Calculated properties

SrSeO3 in P21/m; r2SCAN meta-GGA; electronic permittivity 3.24; ionic permittivity 8.39; refractive index 1.80; birefringence 0.119; reflectance below the gap 0.082; electronic polarisability 7.82 Å³ per formula unit
LiNb3O8 in P21/c; DFT-LDA; electronic permittivity 5.77
wurtzite ZnTe; HSEsol; electronic permittivity 7.32; lowest optical vibration at Γ 42 cm⁻¹; highest vibration at Γ, with the longitudinal shift 211 cm⁻¹; vs experiment: ZnTe (F-43m): electronic permittivity = 7.28
KSrPO4 in Pnma; HSE06 hybrid DFT; electronic permittivity 2.63; refractive index 1.62; birefringence 0.002; reflectance below the gap 0.056; electronic polarisability 8.25 Å³ per formula unit